- zinc-blende InP in F-43m: DFT-PBEsol modulus of rigidity (G) 32 GPa, E-modulus 83 GPa; vs experimental value: shear modulus 34.3 GPa (isotropic average of measured elastic constants), Young's modulus 95 GPa (polycrystal)
- benitoite-type BaSi4O9: DFT-r2SCAN electron Fröhlich coupling constant 3.00, electron polaron binding energy 196 meV, electron effective mass including polaronic renormalisation 1.2 m_0, average LO phonon energy 62 meV
- Al7PtSr2 in P-4m2: DFT-r2SCAN (remark: metallic, and in good metals electrons carry most of the heat) longitudinal acoustic velocity 4.94 km/s, theoretical minimum κ_L 0.73 W/mK
- CaGe2Zn2 in I4/mmm, on the lattice of CaCu2Zn2: DFT-HSE06 average DOS within approximately ±0.2 eV of the Fermi level 0.236 states/eV per atom